We ran DFT-PBEsol on RbGeCl3 (R-3) and found that its volume is 34.9 Å³/atom. Measurements on RbGeCl3 (P21/m) find a volume of 30.86 Å³/atom (diffraction). We ran DFT (r2SCAN) on NbPd6Zn (P4/mmm) and found that its N(EF) is 0.37 per eV per atom.